| Compound | Space group | System | measured | Theory | Result |
|---|---|---|---|---|---|
| Cu3Cr2O8 | P-1 | - | - | HSE06 | calculated smallest direct band-gap energy E_g,dir 1.92 eV |
| perite (PbBiO2Cl) | - | - | optical gap = 2.45 eV (at an unstated temperature, by diffuse reflectance, on a powder) | BEEF-vdW | calculated smallest direct band-gap energy E_g,dir 2.27 eV |
| K3Nb2AsSe11 | Cc | on the r2SCAN+rVV10 structure | - | G0W0 from PBE | calculated smallest direct band-gap energy E_g,dir 2.16 eV |
| Ag2CdSiSe2S2 | C2 | - | - | HSE06 | calculated smallest direct band-gap energy E_g,dir 1.85 eV; calculated band gap with SOC 1.70 eV |
| Cu2TcBr6 | R-3 | - | - | HSE06 | calculated smallest direct band-gap energy E_g,dir 1.70 eV |
| KTlAs2O7 | P1 | - | - | r²SCAN | calculated smallest direct band-gap energy E_g,dir 2.76 eV; calculated band gap with SOC 2.64 eV |
| Mg3O2S | Immm | - | - | r2SCAN+rVV10 | calculated smallest direct band-gap energy E_g,dir 4.21 eV |
| Cs2KMnF6 | I4/mmm | - | - | GW (G0W0 from r2SCAN) | calculated smallest direct band-gap energy E_g,dir 4.96 eV; calculated band gap with SOC 4.96 eV; separation of the spin-resolved valence band edges E_v↑ and E_v↓ 3.12 eV; energy separation between the spin-up and spin-down conduction band minima 1.69 eV; Z factor at the valence band edge 0.77; quasiparticle weight at the conduction band minimum 0.76 |
| C2H5N4O3PZn | C2/c | - | - | HSE06 | calculated smallest direct band-gap energy E_g,dir 5.84 eV; calculated band gap with SOC 5.76 eV |
| YMg7Al13C14 | P1 | - | - | r2SCANh | calculated smallest direct band-gap energy E_g,dir 2.49 eV; mass density 3.16 g cm⁻³ |
| CuGaCl4 | P-42c | - | - | HSE06 | calculated smallest direct band-gap energy E_g,dir 3.84 eV; calculated band gap with SOC 3.75 eV |
| MgCdSi2P4 | I-4 | - | - | GW (G0W0 from r2SCAN) | calculated smallest direct band-gap energy E_g,dir 2.31 eV; Z factor at the valence band edge 0.77; quasiparticle weight at the conduction band minimum 0.80; calculated band gap with SOC 2.30 eV; calculated minimum vertical band gap in the presence of SOC 2.30 eV |
| Si2C5 | Pna21 | - | - | HSE06 | calculated smallest direct band-gap energy E_g,dir 0.92 eV |
| CoGa2Cl8 | C2/c | - | - | r2SCAN+U+rVV10 | calculated smallest direct band-gap energy E_g,dir 3.24 eV |
| RbK2UCl6 | R3 | - | - | r2SCAN+U | calculated smallest direct band-gap energy E_g,dir 2.54 eV; calculated band gap with SOC 2.31 eV |
| K2Ag2PbF6 | C2/m | - | - | HSE06 | calculated smallest direct band-gap energy E_g,dir 4.42 eV; calculated band gap with SOC 4.10 eV; calculated minimum vertical band gap in the presence of SOC 4.30 eV |